Calculated properties

Calculations on Mg2Ir5BeB2 in #127 with time-dependent r²SCAN yield an energy of the dominant peak in the electron energy-loss spectrum from time-dependent DFT of 25.9 eV.
With DFT-r2SCAN, we obtain for zinc metagermanate ilmenite an atomic volume of 9.9 Å3/atom.
Calculations on half-Heusler TiNiSb with WC yield a DOS within ~0.2 eV of EF of 1.206 states/eV per atom and a Fermi velocity averaged over the Fermi surface of 2.318 10⁵ m/s.
Calculations on Na2LiBe2F7 in P-421m (gap: G0W0) with the Bethe-Salpeter equation (on r²SCAN's bands, from G0W0's gap) yield a calculated energy of the lowest optically active exciton (with Eg from G0W0) of 10.79 eV.
Calculations on Cs2SrSnI6 in #123 with DFT-HSE06 yield a calculated smallest direct gap of 1.46 eV.
With r²SCAN+rVV10, we obtain for La2GeI2 in #59 a ρ_calc of 5.34 g cm⁻³, a formation energy with respect to competing phases of 61 meV/atom and an E_coh of 4.51 eV/atom.
Calculations on Ni2PtO4 in #65 (element: Ni) with PBEsol+U+V yield a mean linear-response U of 7.54 eV, an average metal–ligand intersite Hubbard V from linear response of 0.72 eV and a d character of the VBM (PBEsol+U+V) of 23 %.
With DFT-r2SCAN, we obtain for Th3CSb in Cmcm a width of the spectral range with hyperbolic behavior of 0.00 eV, a C* (CIE L*C*h) of 7, a L* of 76, an a* of 3, a b* of 7 and a smallest principal plasma frequency ħω_p of 2.16 eV.
With DFT-r2SCAN, we obtain for KMgSb in #129 a ρ_calc of 3.21 g cm⁻³ and an E_coh of 2.45 eV/atom.
Calculations on Ba6N2Te3 in #167 with r²SCAN+rVV10 yield a magnetic moment per atom of 0.00 μB/atom.
Calculations on GdGaAl in #187 with DFT-r2SCAN yield an E_form of -0.63 eV/atom.
Calculations on KNiO2 in I-42d with r²SCAN+U yield a ρ_calc of 3.63 g cm⁻³.
In experiments on ZrPt (Pm-3m), the volume is 18.13 Å³/atom (diffraction). With DFT-PBEsol, we obtain for B33 ZrPt an atomic volume of 18.7 Å3/atom.
Calculations on GaBr3Cl6 in #148 with DFT-HSE06 yield a calculated band gap Eg of 3.26 eV.
Calculations on Rb2CaF4 in #139 with DFT-r2SCAN yield an E_form of -3.47 eV/atom.
With r²SCAN+U, we obtain for La2MnO4 in #139 a ρ_calc of 6.61 g cm⁻³, a formation energy with respect to competing phases of 107 meV/atom and a DOS(EF) of 0.11 per eV per atom.